Computed values

CoGeF₆ (space group No. 148)
functional: r2SCAN+U and HSE06
ε_s: 5.2

CdAl₄As₄Se (space group No. 160), (01-120) facet, outermost layer Se, subsurface CdAl₄As₄, from the bulk band edges
functional: DFT (r2SCAN)
surface ionisation energy: 5.73 eV

Y₂Rh₂Zn₃ (space group No. 12)
functional: DFT (r2SCAN)
reflectance at a wavelength of 450 nm: 49 %
reflectance at a wavelength of 550 nm: 53 %
reflectance at a wavelength of 633 nm: 56 %
reflectance at a wavelength of 650 nm: 57 %

R-3m Bi₂GeTe₄(0001) with a P-3m1 HfS₂(0001) overlayer
functional: r2SCAN+rVV10
ideal work of separation (W_sep): 0.23 J m-2
shortest interatomic distance across the interface: 3.60 angstrom
dipole-induced potential shift at the interface: 0.13 eV

Fm-3m MgO(100) with a Fm-3m HfN(100) overlayer
functional: r2SCAN+rVV10
shortest interatomic distance across the interface: 2.36 angstrom
dipole-induced potential shift at the interface: 0.755 eV

Ti₂InC MAX phase
functional: DFT (r2SCAN)
C_abs/V of a small sphere in water (400–700 nm): 14 μm²/μm³
C_abs/V of a small sphere in water (700–1350 nm): 5.0 μm²/μm³

Co₂AuAl₃ (space group No. 123)
functional: DFT (r2SCAN)
remark: metallic, and in good metals electrons carry most of the heat
Pugh's ratio B/G: 2.02
longitudinal sound velocity: 5.70 km/s
S-wave velocity V_S: 3.11 km/s
average acoustic velocity: 3.47 km/s
Debye temperature: 439 K
κ_L,min: 1.2 W/(m K)

WRhIr₂ (space group No. 38)
functional: DFT (r2SCAN)
C_abs/V of a small sphere in water (400–700 nm): 5.9 μm²/μm³
C_abs/V of a small sphere in water (700–1350 nm): 3.3 μm²/μm³

film of W on Ga₂AsP(110)
functional: DFT (r2SCAN)
specific interfacial energy: 1.74 J m-2

NdFeO3 (space group Pnma)
functional: DFT (LDA)
remark: 4f moments left out
local spin moment on Fe: 2.11 μB
observed: ordered moment = 4.57 μB (for Fe, 43 K, neutron powder diffraction)

Nd₃Cu₄Sn₄ (space group No. 71)
functional: DFT (r2SCAN)
d_NN(Cu–Cu): 2.55 angstrom
minimum Cu–Sn interatomic distance: 2.65 angstrom
minimum Nd–Sn interatomic distance: 3.10 angstrom

Be₂SbI (space group No. 122)
functional: DFT (r2SCAN)
shear modulus μ: 28 GPa
Young's modulus: 69 GPa

Ba₆SiGeO₂ (space group No. 121), +3% uniaxial strain along [110]
functional: mBEEF
strain energy: 3.867 meV atom⁻¹
uniaxial stress (+ tensile, − compressive): 1.422 GPa

Y2MnAgC (space group P4/mmm)
functional: DFT (r2SCAN)
net magnetic moment μ: 0.00 μB/atom

fergusonite LuNbO4 (space group C2/c), Na substituting for Nb, 1 in 4
functional: r2SCAN+rVV10
total spin moment per cell: 4 μB
largest on-site spin moment: 0.789 μB

Y₃Cu₂In₃ (space group No. 189)
functional: DFT (r2SCAN)
dip position in the reflection spectrum: 430 nm
reflectance at the dip: 44 %

PbYbBr₄ (space group No. 10)
functional: r2SCAN+rVV10
V_zz at the Pb nucleus: 2.16 ×10²¹ V/m²
Pb-site field-gradient asymmetry parameter: 0.26

Fm-3m LiCl(100) with a Pnna GeAsSe(001) overlayer
functional: r2SCAN+rVV10
ideal work of separation (W_sep): 0.295 J m-2
shortest interatomic distance across the interface: 2.97 angstrom
dipole-induced potential shift at the interface: -0.151 eV

Mg₆Ge₂Si (space group No. 71), (001) facet, outermost layer Mg₂Ge, subsurface Mg₂Si
functional: DFT (r2SCAN)
direction-averaged surface stress (tensile positive): 0.4 N/m

Rb₂V₃O₈ (space group No. 100)
functional: the RPA on the spins' coupling (on r2SCAN+U's orbitals)
remark: too small to rank the orders
energy of antiparallel relative to parallel spins in the random phase approximation: 0.0 meV per magnetic atom

PdGeS₄ (space group No. 10)
functional: rVV10
bulk elastic modulus: 42 GPa

Pt₂Sn₃ (space group No. 194), neutral V_Sn center, site 4f at 1/3 2/3 0.57, Sn-rich
functional: DFT (r2SCAN)
formation enthalpy: 1.15 eV

Pmmn Ag₃Sn(100) on top of Pn-3m Cu₂O(111)
functional: r2SCAN+rVV10 with HSE06 band edges
remark: this method failed a lab check: a barrier's change between two metals on one substrate
n-type Schottky barrier height: 0.837 eV
p-type Schottky barrier height: 1.11 eV

TaPtSe₄ (space group No. 10), at 0.5 GPa
functional: r2SCAN+D3(BJ)
near-Fermi-level density of states (DOS, window half-width ≈ 0.2 eV): 0.514 states/eV per atom

Mg₅Ir₆Si (space group No. 71)
functional: DFT (r2SCAN)
N_5d(E_F) of Ir in states/(eV·Ir atom): 0.53
N_3p(E_F) of Si in states/(eV·Si atom): 0.23

Sc3ZrP4 (space group Cmmm)
functional: DFT (r2SCAN)
V_zz at the Zr nucleus: 0.72 ×10²¹ V/m²
Zr-site field-gradient asymmetry parameter: 0.37
size of the Zr NMR quadrupolar coupling C_Q: 3.05 MHz
frequency of the uppermost Zr NQR line: 0.893 MHz

Mn₁₆GaGe (space group No. 12)
functional: r2SCAN-L
near-Fermi-level density of states (DOS, window half-width ≈ 0.4 eV): 1.204 states/eV per atom

HfZr2Ni4Ge4 (space group Immm), +1% uniaxial strain along [100]
functional: hybrid DFT (HSE06)
calculated bandgap energy: 0.00 eV

amorphous Ge32S39Te29
functional: r2SCAN with HSE06's shift
remark: a learned potential made the glass; this method failed a lab check: Tauc gap, between like materials
calculated Tauc gap: 1.116 eV

Zr₅CoPb₃ (space group No. 193)
functional: DFT (r2SCAN)
elastic stiffness constant C11: 186 GPa
elastic stiffness constant C12: 81.8 GPa
elastic stiffness constant C13: 56.8 GPa
elastic stiffness constant C33: 190 GPa
elastic stiffness constant C44: 58.2 GPa

La₂Te₂S (space group No. 36)
functional: r2SCAN+rVV10 shifted to the HSE06 gap
refractive index n_a at 589 nm: 3.22
refractive index n_b at 589 nm: 3.14
refractive index at 589 nm for light polarized along c: 3.20

chalcopyrite ZnSiSb₂
functional: r2SCAN and r2SCAN+rVV10
remark: signs depend on the cell's orientation
electronic part of the linear electro-optic coefficient r63: -4.20 pm/V
electronic part of the linear electro-optic coefficient r41: -4.10 pm/V